ZnAu$_{2}$F$_{8}$ [C2/m] by r2SCAN+rVV10 → hole DOS mass m$_{dh}$ 9.4 m_0, effective density of states in the valence band at room temperature 7.2e+20 cm^-3, valence-band separation E$_{v1}$ − E$_{v2}$ 0.01 eV
Rb2NaPdF6 [I4/mmm] by r2SCAN meta-GGA → VB1–VB2 splitting in the spin channel of the VBM 1.08 eV
Cr$_{2}$V$_{4}$O$_{13}$ [P2$_{1}$/c] by r2SCAN+U → calculated smallest direct gap 2.23 eV; vs observed: Cr2V4O13 (P21/c): band gap = 2.52 eV (film, UV-vis spectroscopy)
La$_{7}$Co$_{2}$Zn$_{2}$ [Cmmm] by r2SCAN meta-GGA → mean atoms-in-molecules (AIM) basin volume for La 28.9 Å^3, mean atoms-in-molecules (AIM) basin volume for Co 25.3 Å^3, mean atoms-in-molecules (AIM) basin volume for Zn 32.6 Å^3
Na$_{4}$Cd$_{2}$Si$_{3}$O$_{10}$ [C2/c] by r2SCAN meta-GGA → √⟨u²⟩ per Cartesian component for Na at 298 K 0.124 Å, √⟨u²⟩ per Cartesian component for Cd at 298 K 0.092 Å, √⟨u²⟩ per Cartesian component for Si at 298 K 0.077 Å, √⟨u²⟩ per Cartesian component for O at 298 K 0.106 Å
Zr$_{5}$Ti$_{2}$N$_{7}$ [I4/mmm], Nb substitutional on Ti, Nb doping level: 25% by GAM → density of electronic states g(E) within roughly 0.4 eV on either side of the Fermi level 0.414 states/eV per atom
rhombohedral BaBiO3 [R-3] by AM05 → volume 17 Å³ per atom; vs observed: volume = 16.52 Å³/atom (diffraction)
La$_{2}$MnGa$_{10}$ [I4/mmm] by r2SCAN meta-GGA → N(E$_{F}$) 0.28 per eV per atom
wolframite-type magnesium molybdate [P2/c], P = 6 GPa by BLYP → calculated VBM–CBM gap 2.3 eV; vs observed: MgMoO4 (C2/m) at ambient pressure: band gap = 4.97 eV (single crystal, optical absorption edge)
wurtzite ZnO [P63mc], Mg on Zn's site next to Sn on Zn's site by r2SCAN meta-GGA → double donor level (2+/+) above E$_{v}$ 1.26 eV
strontium diazide [Fddd] by HSE06 hybrid DFT → calculated VBM–CBM gap 5.0 eV
Sr$_{4}$BiNTe [I4mm] by r2SCAN+SOC (remark: The undoped crystal's own electrons and holes change the coefficient by 10 μV/K or more up to 10¹⁸ per cm³ at 900 K, and the second set's often at heavier doping and lower temperature too. Those values hang on the gap, and on giving electrons and holes the same relaxation time. r2SCAN usually makes a gap too narrow. HSE06 gives these bands a gap of 0.94 eV) → thermoelectric power of the undoped crystal at 600 K -181 μV K⁻¹, thermoelectric power of the undoped crystal at 900 K -144 μV K⁻¹
Ag$_{2}$CdSnSeS$_{3}$ [Cm] by r2SCAN+rVV10 → silver electric field gradient (V$_{zz}$) -4.45 ×10²¹ V/m², η of the EFG at Ag 0.96, cadmium electric field gradient (V$_{zz}$) 3.89 ×10²¹ V/m², η of the EFG at Cd 0.26, tin electric field gradient (V$_{zz}$) -0.69 ×10²¹ V/m², η of the EFG at Sn 0.39
MgHg$_{2}$SSe$_{2}$ [Cmc2$_{1}$] by GGA-PBEsol → CBM effective mass 0.05 m_0
C5H16N2O11S2U [P-1] by HSE06 hybrid DFT → calculated smallest direct gap 4.14 eV, calculated band gap with SOC 3.92 eV, calculated direct band gap with SOC 3.95 eV
bixbyite dititanium trioxide by r2SCANh → net magnetization 0.4 μB/atom